Simulation summary

| Formula | Symmetry | Case | Theory | Result | observed |
|---|---|---|---|---|---|
| C | No. 227 | biaxial ε∥ = +2%, (001) plane | PET-MAD-S 1.6 (machine-learned potential) | volume 6 Å³ per atom | unstrained C (Fd-3m): volume = 5.67 Å³/atom (diffraction) |
| In2 Li1 Mg2 | No. 63 | - | DFT-r2SCAN | share of sunlight that a flat surface absorbs 22 %; plasmonic quality −ε1/ε2 at 300 nm 2.92; reflectance at 300 nm 82 %; transmittance of daylight through a film 10 nm thick 14 %; contrast of the reflectance between polarisations at 300 nm 2 points; ratio of the second-greatest to the greatest of the three principal plasma energies 0.86 | - |
| GaBP2 | P3m1 | - | DFT-PBEsol | computed smallest direct gap 0.998 eV | - |
| fcc Ca | Fm-3m | - | DFT-r2SCAN | volume 43 Å³ per atom | volume = 43.93 Å³/atom (298 K, diffraction) |
| GaAlN2 | P3m1 | +2% uniaxial strain along [1-100] | PET-MAD-S 1.6 (machine-learned potential) | energy relative to the unstrained cell 4.009 meV/atom; uniaxial stress, positive in tension 6.048 GPa | - |
| calcite-type ScBO₃ | No. 167 | - | Boltzmann equation in r2SCAN | mean lattice thermal conductivity in r2SCAN at 300 K 17.9 W/(m K) | thermal conductivity = 23 W/(m K) (along c, 300 K, absolute steady-state longitudinal heat flow) |
| CsCd2As2 | I4/mmm | - | r2SCAN, from the Fermi surface | mean plasma frequency 2.72 eV | - |
| Mn1 Ni1 O6 Sc2 | No. 146 | - | r2SCAN+U | volume 10 Å³ per atom | - |
| Ba1 Br4 Cs1 In1 | No. 74 | - | DFT-r2SCAN | formation energy -1.8 eV per atom | - |
| Hg1 S1 Se1 Zn1 | No. 160 | biaxial ε∥ = -0.5%, (0001) plane | DFT-PBEsol | energy relative to the unstrained cell 0.526 meV/atom; mean in-plane stress, positive in tension -0.531 GPa | - |
| Au1 Ba2 P1 | No. 166 | - | DFT-r2SCAN | volume 37 Å³ per atom | - |
| Hf1 O1 S1 | No. 166 | - | r2SCAN+rVV10 | formation energy -2.8 eV per atom | - |
| Ni1 O6 Ta2 | No. 136 | alternating spin-up and spin-down (001) planes | DFT-PBE | largest spin moment on one atom 1.533 μB | Ni1 O6 Ta2 (P42/mnm): ordered moment = 1.6 μB (for Ni, 1.5 K, neutron powder diffraction) |
| Ca1 Ga1 N3 Sn1 | No. 160 | - | DFT-r2SCAN | formation energy -0.6 eV per atom | - |
| Ca1 S1 | No. 225 | in the SrS lattice | GW (G0W0 from LDA) | computed smallest direct gap 4.668 eV | unstrained Ca1 S1 (NaCl structure, Fm-3m): smallest direct gap = 5.34 eV (2 K, at X) |
| Cu | No. 225 | 4.5 GPa | DFT-PBEsol | density of states within about 0.2 eV of the Fermi level 0.292 states/eV per atom; mean Fermi velocity 11.04 10⁵ m/s; shear modulus (Hill average) 64.45 GPa; Young's modulus (Hill average) 173.4 GPa; elastic constant C11 230.4 GPa; elastic constant C12 165.5 GPa | Cu (Fm-3m): shear modulus = 48.3 GPa (293 K, isotropic aggregate); Cu (Fm-3m) at ambient pressure: C11 = 168.4 GPa (single crystal, 300 K); Cu (fcc, Fm-3m) at ambient pressure: Young's modulus = 125 GPa (298 K), C12 = 121.4 GPa |
| Nb2 S3 Se1 | No. 164 | wavelength: 633, thickness: 200 | DFT-PBEsol | least plasma energy over polarisations 2.47 eV; ratio of the second-greatest to the greatest of the three principal plasma energies 1; reflectance at 633 nm 42 %; plasmonic quality −ε1/ε2 at 633 nm 0.00; lightness L* 65; redness a* 7 | - |
| Ba1 Sr1 | No. 221 | - | revPBE | density of states within about 0.4 eV of the Fermi level 1.470 states/eV per atom | - |
| Cd1 S4 Te1 Zn4 (010) | No. 160 | 6.0 Å thick film | DFT-PBE | surface energy 0.3 J/m² | - |
| Na2InGaO4 | I-4 | - | DFT-r2SCAN | electron effective mass 0.36 electron masses | - |
| H1 Li1 O1 | No. 129 | - | rev-vdW-DF2 | exfoliation energy 15.1 meV/Å² | - |
| rock-salt NaF | - | - | DFT-PBE | Poisson's ratio (Hill average) 0.231; longitudinal speed of sound in a polycrystal 5.660 km/s; transverse speed of sound in a polycrystal 3.347 km/s; elastic Debye temperature 470.0 K | Poisson's ratio = 0.236 (NaCl structure, polycrystal, 298 K, Voigt-Reuss-Hill average of single-crystal constants, from single-crystal elastic constants), longitudinal speed of sound = 5.67 km/s (298 K), transverse speed of sound = 3.33 km/s (isotropic speed), Debye temperature = 492 K (NaCl structure, from elastic constants, near 0 K) |
| Cd1 I2 O6 | No. 4 | - | DFT-PBEsol | volume 16 Å³ per atom | Cd1 I2 O6 (P212121): volume = 15.86 Å³/atom (diffraction) |
| K1 O6 Os2 | No. 123 | - | DFT-PBE | density 7.56 g/cm³; energy above competing phases 91 meV/atom; cohesive energy 5.18 eV/atom; states at Fermi level 0.47 per eV per atom | - |